spline MEAM (force field) gives Si an energy relative to the lonsdaleite phase of 5.17 meV/atom.

optB86b-vdW predicts that Li in Fm-3m (+3.6% biaxial strain in the (110) plane) has a N(E) within ~0.2 eV of E_F of 0.491 states/eV per atom, an average electron speed at the Fermi level of 8.134 10⁵ m/s, an isotropically averaged Drude plasma energy of 6.489 eV, a direction-averaged ρλ of 9.997 10⁻¹⁶ Ω m² and a mean biaxial stress (tension positive) of 0.855 GPa. When unstrained Li (Im-3m) is measured, the plasma energy is 6.4 eV (Drude fit to optical data).

DFT-HSE06 predicts that AgCuHgCl4 in I-4 has an atomic volume of 28.1 Å3/atom.

DFT-r2SCAN predicts that Cs2LuF5 in Amm2 has a total magnetic moment per atom of 0.00 μB per atom.

VASP (PBEsol) predicts that Si, doped with 10^19.9 cm⁻³ Ga, grown at 900 °C has a log10 p (cm^-3) of 19.90, an acceptor ionisation energy of 0.0362 eV, a log₁₀(solubility/cm⁻³) of 19.88 and a dopant supersaturation of 0.00742 eV.

DFT-r2SCAN predicts that Cd2SbI in I-42d has a ρ_calc of 5.16 g/cm^3, an energy relative to competing phases of 20 meV/atom and a cohesive energy of 1.81 eV/atom.

PET-OMAD, Reuss's bound at 300 K (on a structure that the potential relaxed and DFT didn't) gives Ca3Ag3Sb2P in P-62m a Reuss bulk modulus at 300 K from a machine-learning interatomic potential of 53 GPa.

GW (G₀W₀@PBE) gives cubic CaF2 (+0.5% axial strain in the [001] direction) a calculated minimum direct band gap of 10.96 eV. As measured, unstrained CaF2 (fluorite, Fm-3m) has a smallest direct gap of 11.7 eV (single crystal, Γ15-Γ1 interband transition, above exciton peak, reflection spectra).

DFT-PBE predicts that ScPtAl in Pnma (wavelength: 633, thickness: 10) has a CIE 1976 a,b chroma of 4, a total solar absorptance of a smooth, flat surface of 42 %, a visible light transmittance of a 10 nm thick film of 25 % and a bandwidth of hyperbolic dispersion of 0.00 eV.

HSE06@PBE predicts that alpha-GeTe has a calculated minimum direct band gap of 0.780 eV.

optB88-vdW predicts that an atomically thin sheet of TaMoSe4 in Cm (layer number N = 1) has a cleavage energy of 0.44 J/m².

DFT-r2SCAN predicts that La3Ga in Pm-3m has a relative width of the superconducting gap distribution on the Fermi surface (r2SCAN functional) of 15 %, a r2SCAN superconducting coherence length in the clean limit of 4 nm, an intrinsic London penetration depth calculated with r²SCAN of 101 nm, a λ⟨ω²⟩ (r2SCAN) of 153 meV² and an α²F-weighted log-average phonon energy from r2SCAN of 5.1 meV.